Computed values

crystal, space group, functional, remark, result, measured
trigonal TiNiTeO6, #163, hybrid DFT (HSE06), -, optical dielectric constant 4.48; refractive index 2.12; Δn 0.275; reflectance in the transparent region below the gap 0.128; optical polarizability 12.6 Å³ per formula unit, -
monoclinic PuRb2O2Cl4, #12, hybrid DFT (HSE06), -, optical dielectric constant 2.77; refractive index 1.66; Δn 0.109; reflectance in the transparent region below the gap 0.062; optical polarizability 20.5 Å³ per formula unit, -
hexagonal Mo3Ni2O8, #186, "HSE06, on the structure from r2SCAN+U", -, optical dielectric constant 5.92, -
orthorhombic MnZnO2, #33, r2SCAN+U and HSE06, -, optical dielectric constant 3.84; ionic contribution to the dielectric constant 4.57; refractive index 1.96; Δn 0.016; reflectance in the transparent region below the gap 0.105; optical polarizability 5.84 Å³ per formula unit, -
monoclinic P2Te4O13, #14, r2SCAN and r2SCAN+rVV10, -, optical dielectric constant 4.08; ionic contribution to the dielectric constant 12.7; refractive index 2.02; Δn 0.042; reflectance in the transparent region below the gap 0.114; optical polarizability 31.4 Å³ per formula unit, -
triclinic W2Ba5N7, #2, DFT (r2SCAN), -, optical dielectric constant 5.67; lowest optical phonon frequency at Γ 54 cm⁻¹; frequency of the highest optical mode at the Γ point (LO–TO splitting included) 878 cm⁻¹; ω_min of the polar optical modes 59 cm⁻¹; static birefringence 0.626, -
monoclinic Ag2GeF8, #12, hybrid DFT (HSE06), -, optical dielectric constant 2.80; refractive index 1.67; Δn 0.240; reflectance in the transparent region below the gap 0.063; optical polarizability 12.6 Å³ per formula unit, -
grossite (Al4CaO7), -, hybrid DFT (HSE06), -, optical dielectric constant 2.60; refractive index 1.61; Δn 0.029; reflectance in the transparent region below the gap 0.055; optical polarizability 12.3 Å³ per formula unit, "refractive index 1.64 (single crystal, approximate, 0.4% Nd), size of the birefringence 0.035 (monoclinic, single crystal, at 589 nm)"
Sr2PdIrO6, C2/m, hybrid DFT (HSE06), -, optical dielectric constant 6.71; refractive index 2.59; Δn 0.435; reflectance in the transparent region below the gap 0.196; optical polarizability 21.2 Å³ per formula unit, -
monoclinic Eu2CN2Cl2, #12, r2SCAN and HSE06, -, optical dielectric constant 3.39; ionic contribution to the dielectric constant 4.13; refractive index 1.84; Δn 0.230; reflectance in the transparent region below the gap 0.088; optical polarizability 15.2 Å³ per formula unit, -
SnSe2, Fd-3m, r2SCAN and r2SCAN+rVV10, -, optical dielectric constant 8.39; ionic contribution to the dielectric constant 6.83; refractive index 2.90; Δn 0.000; reflectance in the transparent region below the gap 0.237; optical polarizability 13.5 Å³ per formula unit, "SnSe2 (CdI2 type, P-3m1): size of the birefringence 0.38 (single crystal, at 1000 nm); SnSe2 (P-3m1): electronic permittivity 9.4 (along c), refractive index 3.26 (in the basal plane)"
orthorhombic Ca(SCN)2·2H2O, #62, hybrid DFT (HSE06), -, optical dielectric constant 2.82; refractive index 1.68; Δn 0.256; reflectance in the transparent region below the gap 0.064; optical polarizability 15.9 Å³ per formula unit, -
zabuyelite (Li2CO3), #15, hybrid DFT (HSE06), -, optical dielectric constant 2.30; refractive index 1.52; Δn 0.140; reflectance in the transparent region below the gap 0.042; optical polarizability 4.16 Å³ per formula unit, "refractive index 1.43 (monoclinic, at 589 nm, lower of two listed values)"
Dy2O2S, P-3m1, hybrid DFT (HSE06), -, optical dielectric constant 4.59; refractive index 2.14; Δn 0.010; reflectance in the transparent region below the gap 0.132; optical polarizability 10.6 Å³ per formula unit, -
monoclinic VO5P, #15, hybrid DFT (HSE06), -, optical dielectric constant 6.01; refractive index 2.45; Δn 0.802; reflectance in the transparent region below the gap 0.177; optical polarizability 11.7 Å³ per formula unit, -
LiNbO2, P63/mmc, hybrid DFT (HSE06), -, optical dielectric constant 8.16; refractive index 2.86; Δn 1.354; reflectance in the transparent region below the gap 0.232; optical polarizability 6.41 Å³ per formula unit, -
triclinic RuP3O9, #2, r2SCAN and HSE06, -, optical dielectric constant 2.66; ionic contribution to the dielectric constant 2.15; refractive index 1.63; Δn 0.110; reflectance in the transparent region below the gap 0.057; optical polarizability 15.5 Å³ per formula unit, -
orthorhombic Ba3CO3Cl4, #62, DFT (r2SCAN), -, optical dielectric constant 2.98; ionic contribution to the dielectric constant 6.48; refractive index 1.73; Δn 0.045; reflectance in the transparent region below the gap 0.071; optical polarizability 23.8 Å³ per formula unit, -
monoclinic C7H3N2O6Rb, #15, hybrid DFT (HSE06), -, optical dielectric constant 2.60; refractive index 1.61; Δn 0.309; reflectance in the transparent region below the gap 0.055; optical polarizability 18.8 Å³ per formula unit, -
CuBO2, I-42d, hybrid DFT (HSE06), -, optical dielectric constant 3.87; refractive index 1.97; Δn 0.011; reflectance in the transparent region below the gap 0.106; optical polarizability 3.74 Å³ per formula unit, -
huntite-type ErFe3B4O12, #155, r2SCAN+U and HSE06, -, optical dielectric constant 3.83; ionic contribution to the dielectric constant 10.4; refractive index 1.96; Δn 0.077; reflectance in the transparent region below the gap 0.105; optical polarizability 23.0 Å³ per formula unit, -
SnGeO4, I41md, hybrid DFT (HSE06), -, optical dielectric constant 3.94; refractive index 1.99; Δn 0.089; reflectance in the transparent region below the gap 0.109; optical polarizability 7.60 Å³ per formula unit, -
triclinic WVMg2O6, #1, hybrid DFT (HSE06), -, optical dielectric constant 5.18; refractive index 2.28; Δn 0.271; reflectance in the transparent region below the gap 0.152; optical polarizability 14.6 Å³ per formula unit, -
orthorhombic ZrGaCuSe3, #63, DFT (r2SCAN), has imaginary modes, optical dielectric constant 13.7; refractive index 3.71; Δn 0.553; reflectance in the transparent region below the gap 0.331; optical polarizability 25.6 Å³ per formula unit; maximum polar-mode LO frequency ωLO 248 cm⁻¹, -
alpha-BaZr(PO4)2, C2/m, hybrid DFT (HSE06), -, optical dielectric constant 2.78; refractive index 1.67; Δn 0.023; reflectance in the transparent region below the gap 0.063; optical polarizability 16.0 Å³ per formula unit, -
trigonal Ni2SrF6, #162, hybrid DFT (HSE06), -, optical dielectric constant 2.17; refractive index 1.47; Δn 0.027; reflectance in the transparent region below the gap 0.037; optical polarizability 8.36 Å³ per formula unit, -
orthorhombic Ag2S, #63, HSEsol, -, optical dielectric constant 7.28; lowest optical phonon frequency at Γ 32 cm⁻¹; frequency of the highest optical mode at the Γ point (LO–TO splitting included) 330 cm⁻¹, -
triclinic V2TaBaO8, #1, r2SCAN+U and HSE06, -, optical dielectric constant 3.85; ionic contribution to the dielectric constant 21.4; refractive index 1.96; Δn 0.102; reflectance in the transparent region below the gap 0.106; optical polarizability 22.8 Å³ per formula unit, -
Pb2(SeO4)F2, C2/c, DFT (r2SCAN), -, optical dielectric constant 3.76; ionic contribution to the dielectric constant 24.3; refractive index 1.94; Δn 0.020; reflectance in the transparent region below the gap 0.102; optical polarizability 15.6 Å³ per formula unit, -
trigonal MoW2Se4S2, #156, hybrid DFT (HSE06), -, optical dielectric constant 10.9; refractive index 3.30; Δn 1.440; reflectance in the transparent region below the gap 0.286; optical polarizability 33.6 Å³ per formula unit, -
monoclinic TiYSi2O7, #5, hybrid DFT (HSE06), -, optical dielectric constant 3.21; refractive index 1.79; Δn 0.053; reflectance in the transparent region below the gap 0.080; optical polarizability 13.2 Å³ per formula unit, -
orthorhombic perovskite MnNaF3, -, hybrid DFT (HSE06), -, optical dielectric constant 2.11; refractive index 1.45; Δn 0.002; reflectance in the transparent region below the gap 0.034; optical polarizability 4.08 Å³ per formula unit, "refractive index 1.425 (distorted perovskite, at 589 nm)"